[MS2] ferroelectric sodium nitrite: unit-cell parameter a = 3.527 Å, length of lattice vector b = 5.382 Å, cell parameter along the c axis = 5.514 Å [observed: a = 3.502, b = 5.379, c = 5.521 Å (30 K, diffraction, on the paper's own axes)]
[r2SCAN+rVV10] Gd2(C3H2O6)3·6H2O (R32): elastic stiffness constant C11 = 69.6 GPa, elastic stiffness constant C12 = 38.7 GPa, elastic stiffness constant C13 = 31.0 GPa, elastic stiffness constant C33 = 44.8 GPa, elastic stiffness constant C44 = 28.1 GPa, elastic stiffness constant C14 = -9.9 GPa
[r²SCAN] LaSc4Zn5 (P4/mmm): average atomic basin volume of lanthanum from Bader analysis = 24.6 Å^3, average atomic basin volume of scandium from Bader analysis = 12.4 Å^3, average atomic basin volume of zinc from Bader analysis = 24.8 Å^3
[r2SCAN+rVV10] NbAsO4 (P-1): bulk modulus = 50 GPa